Simulation summary

crystal	symmetry	case	measured	method	remark	result
CrRuP4	P2/m	-	-	hybrid DFT (HSE06)	-	calculated electronic band gap 0.75 eV
BaZnSb2	Imm2	-	-	DFT (r2SCAN)	-	magnetization M 0.00 μ_B/atom
In2Ni	I4/mcm	-	-	DFT-LDA	-	volume 17.5 Å3/atom
TiCuAl	Cmcm	spin polarization neglected	-	DFT (r2SCAN)	-	density 5.34 g/cc; cohesive energy (E_coh) 4.40 eV atom⁻¹; electronic density of states at the Fermi level N(EF) 1.28 per eV per atom
GeSi4	R3m	-	-	GFN1-xTB (tight binding)	-	volume 22.4 Å3/atom
Li2AgIn	F-43m	-	-	revTPSS	-	density of states N(E) averaged over approximately EF ± 0.2 eV 0.315 states/eV per atom; mean carrier speed at the Fermi energy 10.50 10⁵ m/s
hcp Re	P63/mmc	+2.4% (0001) biaxial strain	-	DFT (PBE)	doubtful	mean carrier speed at the Fermi energy 4.356 10⁵ m/s
tetragonal zircon BiVO4(110)	I41/amd	thickness t = 7.8 Å	-	DFT (PBE)	-	average nearest-neighbor distance ⟨dNN⟩ 1.831 Å; slab thickness between the outermost nuclei 7.101 Å; shortest interatomic contact 1.677 Å
Ga2SbP	P-4m2	-	-	DFT (PBEsol)	-	volume 24.1 Å3/atom
Ba3SnS4	R3m	-	-	r2SCAN+rVV10	-	electron effective mass m* 0.86 m₀
rock-salt PbSe	Fm-3m	-0.8% (001) biaxial strain	unstrained PbSe (NaCl type, Fm-3m): zone-centre TO phonon = 44 cm⁻¹ (77 K)	TPSS	without LO-TO splitting	highest-frequency Γ mode without LO–TO splitting 64 1/cm
Ti2Ag	I4/mmm	+1.5% (001) biaxial strain	-	EAM (force field)	-	volume 18.0 Å3/atom
kyanite-type Al2GeO5	P-1	-	-	DFT (r2SCAN)	-	highest hole effective mass in any crystal direction 7.38 m₀; energy separation to the next band at the valence band maximum 0.30 eV; closest approach in energy of the next band to the lowest conduction band in the vicinity of the CBM 1.76 eV; smallest energy separation to the next band among states near the valence band maximum 0.07 eV; energy separation between the CBM and the opposite-spin conduction band edge 0.00 eV; abs(Ev↑ − Ev↓) 0.00 eV
Ta3HfC4	P4/mmm	-	-	PET-OMAD-S (machine-learned potential)	-	compression modulus 288 GPa
IrSi2	Fm-3m	-	-	DFT (r2SCAN)	-	magnetization M 0.00 μ_B/atom
PbCdOCl2	P21/c	-	-	DFT (r2SCAN)	-	volume 22.9 Å3/atom
BaBiS2I	P212121	-	-	DFT (r2SCAN)	-	volume 33.7 Å3/atom
NaSbTeO6	R3	-	-	DFT (r2SCAN)	-	magnetization M 0.00 μ_B/atom
TiNbSbO6	P-1	-	-	r2SCAN with independent particles and HSE06's gap, at 589 nm	-	birefringence at 589 nm (if below the direct band gap) 0.125; n at 589 nm (for ħω < direct Eg) 2.45
Bi3Ga2Te3Br9	C2/m	spin polarization neglected	-	r2SCAN+D4	-	density 4.93 g/cc
MgZn5O6	P-4m2	+0.75% [100] uniaxial strain	-	PBE0@PBE	-	calculated electronic band gap 3.38 eV
rock-salt InN	Fm-3m	-	InN (P63mc): volume = 15.39 Å³/atom (diffraction)	DFT (PBE)	-	volume 13.1 Å3/atom
InAlPAs	Pmm2	-1% biaxial strain in the (001) plane	-	HSE06@PBE	-	calculated electronic band gap 1.69 eV
Si4BiAs5	P-3m1	-	-	r2SCAN+rVV10	-	density 4.75 g/cc; cohesive energy (E_coh) 3.75 eV atom⁻¹; electronic density of states at the Fermi level N(EF) 0.029 per eV per atom
GeSi3	Fmm2	-1% [100] uniaxial strain	-	RPBE	-	calculated electronic band gap 0.18 eV
c-BAs	-	-0.8% (111) biaxial strain	-	GFN1-xTB (tight binding)	-	electron effective mass m* 0.35 m₀
anti-litharge CuI	-	-	CuI (F-43m): formation enthalpy = -0.352 eV/atom (298.15 K)	HSE06+D3	-	E_f -0.26 eV atom⁻¹
Hg2B5O9Cl·H2O	P1	-	-	DFT (PBEsol)	-	magnetization M 0.00 μ_B/atom
VNi2Be	Fm-3m	-	-	DFT (r2SCAN)	-	maximum local magnetic moment 0.53 μ_B; magnetization 0.34 T; abs(P(EF)) 41 %; energy change from FM to the most stable non-FM ordering 10 meV per magnetic atom
Si5C(11-20)	P3m1	thickness t = 5.4 Å	-	PET-OMAD-S (machine-learned potential)	-	γ_surf 0.99 J m-2
SrMg2N2	P-3m1	-	-	DD-RSH-CAM with spin-orbit coupling	-	calculated electronic band gap 3.32 eV
Ti3B4C	R-3m	-	-	DFT (r2SCAN)	-	line resistivity at 8 nm linewidth and 300 K (square cross-section, r2SCAN) 33.9 μΩ·cm